First-principles data

Calculations on the cobalt aluminum silicide Co6AlSi (P4/mmm, #123) with r²SCAN yield a plasma frequency of 5.96 eV, a rms Fermi velocity of 6.07 ×10⁵ m/s, a resistivity times mean free path of 10.9 ×10⁻¹⁶ Ω m², a lowest plasma frequency of 5.73 eV, a highest plasma frequency of 6.07 eV and a resistivity times mean free path along best axis of 10.6 ×10⁻¹⁶ Ω m². With MS2, we obtain for a tellurium substitutional on tantalum in fergusonite YTaO4 (C2/c, #15) (1 out of 4) a calculated gap between filled and empty levels of 0.449 eV. With r²SCAN + SOC, we obtain for intermetallic Co5NiPt4 (Pmmm, #47) an orbital moments (spins along c, Ni) of 0.047 μB. With r²SCAN+rVV10, we obtain for CoSi (111) (P213) covered by Ag3Sn (100) (Pmmn) a work of separation of 2.55 J/m², a shortest distance across of 2.48 Å and a contact potential of -0.65 eV. With r²SCAN + SOC, we obtain for electrons in AgGaGeSe4 (I-4, #82) a highest power factor over relaxation time (with a coefficient of at least 100 microvolt per K, 300 K) of 2.0 ×10¹⁰ W/(m K² s) and a highest power factor over relaxation time (with a coefficient of at least 100 microvolt per K, 600 K) of 21 ×10¹⁰ W/(m K² s). With PBE0, we obtain for the oxygen-vacancy pair (O_F–V_Ca) in fluorite CaF2 (remark: O_F–v_Ca(-3) may not be converged; O_F–v_Ca can rearrange into a lower defect) a transition level above valence band (-2/-3) of 6.63 eV. With r²SCAN, we obtain for the lanthanum indium germanide LaIn2Ge (P4mm, #99) a states at the Fermi level of 0.31 per eV per atom. With r²SCAN+D3(BJ), we obtain for Bi2SSe2 (C2/m, #12) a lowest optical phonon at the zone centre (negative if imaginary) of 33.92 cm⁻¹. Calculations on a phosphorus-on-indium antisite defect in indium gallium phosphide In3GaP4 (P-43m, #215) with HSE yield a transition level above valence band (+2/+1) of 1.08 eV, a transition level below conduction band (+2/+1) of 0.49 eV, a transition level above valence band (+1/0) of 1.23 eV and a transition level below conduction band (+1/0) of 0.34 eV. Calculations on K2HgCl4·H2O (Pbam, #55) with HSE yield a calculated band gap of 3.96 eV. Calculations on intermetallic MgPd6In3 (P21/m, #11) with r²SCAN yield a calculated band gap of 0.00 eV. Calculations on AlB3N4 (P-43m, #215) (ε_[111] = +1.5%, uniaxial) with HSE yield a calculated smallest direct gap of 4.984 eV. Calculations on holes in molybdenum cobalt boride MoCoB (Pnma, #62) with r²SCAN + SOC (remark: The undoped crystal's own electrons and holes change the coefficient by 10 μV/K or more up to 10²¹ per cm³ at 300 K, up to 10²¹ at 600 K and up to 10²¹ at 900 K, and the second set's often at heavier doping and lower temperature too. Those values hang on the overlap, and on giving electrons and holes the same relaxation time. r2SCAN can close a real gap. HSE06 gives these bands no gap) yield a Seebeck coefficient at 600 K (doping 1e+18 per cm³) of 7 μV/K, a Seebeck coefficient at 600 K (doping 1e+19 per cm³) of 7 μV/K, a Seebeck coefficient at 600 K (doping 1e+20 per cm³) of 9 μV/K and a Seebeck coefficient at 600 K (doping 1e+21 per cm³) of 20 μV/K. Calculations on the neutral gallium vacancy (next to 1 As, 1 Ga and 2 P) in Ga2PAs (P21/m, #11) (supercell size: 32 atoms) with HSE yield a calculated widest gap near the Fermi level of 0.773 eV and a calculated gap between filled and empty levels of 0.000 eV. In experiments on undoped Ga2PAs (alloy, F-43m), the band gap is 2.0 eV (300 K). Calculations on Rb4GeSiSe6 (Cm, #8) with r²SCAN+rVV10 shifted to the HSE06 gap yield a refractive index at long wavelengths of 2.05, an electronic permittivity of 4.20, a refractive index at 589 nm of 2.15, a birefringence at long wavelengths of 0.120, a birefringence at 589 nm of 0.142 and an onset of direct absorption at 1 per μm of 2.96 eV. With r²SCAN, we obtain for AgCuGa2Se4 (I-4) a bulk modulus of 64 GPa. With r²SCAN, we obtain for intermetallic CoNi (R-3m, #166) a quadrupole coupling size (Ni) of 0.245 MHz and a highest NQR line (Ni) of 0.122 MHz. With r²SCAN+U, we obtain for murdochite-type Mg6MnO8 a highest mode slope of 2.6 cm-1/GPa, a highest mode Gruneisen parameter of 0.63, a least Gruneisen parameter of modes from 50 cm-1 of 0.63 and a bulk modulus of 152 GPa. With HSE03, we obtain for Sc4PSe3 (Pm-3m, #221) (+2% equibiaxial strain in (111)) a lowest optical phonon at the zone centre (negative if imaginary) of 78.81 cm⁻¹. With r²SCAN, we obtain for the hafnium cobalt boride Hf2CoB2 (P4/mbm, #127) an absorption of a small sphere in water (400 to 700 nm) of 11 μm²/μm³ and an absorption of a small sphere in water (700 to 1350 nm) of 6.1 μm²/μm³. Calculations on the manganese niobium oxide MnNbO4 (C2/m, #12) (temperature: 300 K) with r²SCAN+U yield a lattice thermal conductivity within one 100 nm grain (a) of 5.5 W/(m K), a lattice thermal conductivity within one 100 nm grain (b) of 6.9 W/(m K) and a lattice thermal conductivity within one 100 nm grain (c) of 3.2 W/(m K). With GGA-PBEsol, we obtain for the cesium thallium copper chloride CsTlCu2Cl4 (I222, #23) a hole mass (harmonic mean over directions) of 2.077 m_e, a shear modulus (Hill average) of 2.85 GPa, a Young's modulus (Hill average) of 7.81 GPa, a Poisson's ratio (Hill average) of 0.369 and a longitudinal speed of sound in a polycrystal of 1.798 km/s. Calculations on Hf4NSe5 (C2/m, #12) with r²SCAN yield a field gradient Vzz (N) of -1.81 ×10²¹ V/m², a field gradient's asymmetry (N) of 0.37, a quadrupole coupling size (N) of 0.894 MHz and a highest NQR line (N) of 0.752 MHz. Calculations on the rubidium silver cobalt fluoride Rb3Ag2CoF9 (C2/m, #12) with HSE yield a calculated band gap of 0.13 eV. With r²SCAN+rVV10, we obtain for Sn2S3 (P21/m) an electron mass within layers of 0.43 m_e, an electron density of states mass of 0.85 m_e, an effective density of conduction states at 300 K of 2e+19 per cm³, a distance to the next conduction band of 0.00 eV, a hole mass of 0.36 m_e and a hole mass within layers of 0.41 m_e. With r²SCAN+rVV10 shifted to the HSE06 gap, we obtain for Ruddlesden-Popper Rb3Cd2Cl7 an onset of direct absorption at 1 per μm of 4.55 eV, a calculated onset above band gap of 0.62 eV, an onset of direct absorption at 10 per μm of 6.04 eV, a direct absorption at 589 nm of 0.00 per μm and an efficiency of an ideal solar cell 0.5 μm thick by direct absorption of 0.0 %. With r²SCAN+rVV10 with HSE06 band edges, we obtain for a phosphorus substitutional on nitrogen in Cu(C4H4N2)(SCN) (P21, #4) (Wyckoff position 2a at (0.23, 0.88, 0.29), chemical potentials set by the host's decomposition phases) a formation energy with Fermi level at valence band top (charge 0) of 0.94 eV. Calculations on Ra2GeO4 (Cmce, #64) with r²SCAN yield a shear modulus of 20 GPa and a Young's modulus of 55 GPa. Calculations on the (10-14) surface plane of Ag3ScSb2S6 (R-3, #148) with r²SCAN yield a surface energy of 0.37 J/m2. Calculations on SrAs (10-10) (P-62m) covered by Te (10-10) (P3121) with r²SCAN+rVV10 yield a work of separation of 0.944 J/m², a shortest distance across of 2.61 Å and an interface dipole of 1.59 eV. Calculations on Hf3GeAs2 (Immm, #71) with r²SCAN yield a mean Bader charge (Hf) of 1.71 e, a mean Bader charge (Ge) of -1.74 e and a mean Bader charge (As) of -1.69 e. Calculations on intermetallic Ca2Pd3GaAl4 (P-4m2, #115) with r²SCAN yield a field gradient Vzz (Ca) of 1.39 ×10²¹ V/m², a field gradient's asymmetry (Ca) of 0.38, a quadrupole coupling size (Ca) of 1.37 MHz, a highest NQR line (Ca) of 0.289 MHz, a field gradient Vzz (Ga) of -4.19 ×10²¹ V/m² and a field gradient's asymmetry (Ga) of 0.00.